Simulation summary

## Cu$_3$Au$_7$ in C2/m
DFT (r2SCAN) results
average atomic basin volume of copper from Bader analysis: 11.3 Å³
average atomic basin volume of gold from Bader analysis: 17.8 Å³

## indium(I) tetrafluoroborate in Pmn2$_1$, positive charge carriers (holes)
r2SCAN + SOC results
maximum S²σ/τ at room temperature: 26 ×10¹⁰ W/(m K² s)
maximum S²σ/τ at 600 K: 40 ×10¹⁰ W/(m K² s)
maximum S²σ/τ at 900 K: 43 ×10¹⁰ W/(m K² s)

## Y$_3$Co$_2$Si$_3$ in Cmcm
DFT (r2SCAN) results
cell volume per atom: 18.3 A^3/atom

## Ag$_2$AlGaS$_4$ in P3m1, (2+2) SL
DFT (r2SCAN) results
effective mass of electrons: 0.44 m_0

## VNi$_2$Pt$_5$ in Pbam
DFT (r2SCAN) results
saturation magnetization: 0.085 T
P(E$_F$): -52 %

## RuFeCoGa in F-43m
optPBE-vdW results
formation energy: -0.14 eV per atom

## LaNiSb in F$\bar{4}$3m
DFT-LDA results
remark: without LO-TO splitting
highest Γ-point phonon frequency: 170 cm-1

## CaMnS2O8 in C2/m, on the lattice of CaCoS2O8
DFT (PBEsol) results
net spin moment: 0.42 μB/atom

## monoclinic lithium zirconate in C2/c
HSE06+D3 results
unit-cell edge length a: 5.222 Å
b-axis lattice constant: 8.934 Å
c-axis lattice parameter: 5.293 Å
angle β between lattice vectors a and c: 110.98 °
observed: a = 5.427, b = 9.031, c = 5.423 Å (powder X-ray diffraction, on the paper's own axes)

## CoTe5 in P2/m, at 3 GPa
DFT (PBEsol) results
wavenumber of the lowest-lying optical phonon at the Brillouin zone centre (negative if imaginary): -55.29 cm-1

## FeSeS in Pmn2$_1$
DFT (r2SCAN) results
effective mass of electrons: 1.70 m_0

## In(IO$_3$)$_2$(OH)·H$_2$O in P$\bar{1}$
r2SCAN+rVV10 results
C$_{24}$: -9.6 GPa
C$_{25}$: 0.1 GPa
C$_{26}$: 18.9 GPa
C$_{34}$: -9.5 GPa
C$_{35}$: 3.8 GPa
C$_{36}$: 4.6 GPa